Reported measurements

According to lab measurements, HfRe2 (P63/mmc, Z = 4) has a conventional cell volume of 204 Å³. According to lab measurements, GeBi12O20 (I23, Z = 2, diffraction) has a conventional cell volume of 1044 Å³. In the laboratory, LaRh2B2C (I4/mmm, Z = 2, polycrystal, powder X-ray diffraction) shows a conventional cell volume of 155.5 Å³. According to lab measurements, RhMnGe (C22 type, P-62m, 9 atoms per cell) has a conventional cell volume of 132.3 Å³. According to lab measurements, H14PdC6N2Cl4 (P-1, 54 atoms per cell, 293 K, diffraction) has a conventional cell volume of 582.8 Å³. According to lab measurements, BaFe2As2 (Fmmm, Z = 4, 100 K, diffraction) has a conventional cell volume of 405.6 Å³. In the laboratory, K6Fe24CuS26Cl (Pm-3m, Z = 1, diffraction) shows a conventional cell volume of 1120 Å³. According to lab measurements, CaFeO2 (P4/mmm, Z = 1, diffraction) has a conventional cell volume of 50.78 Å³.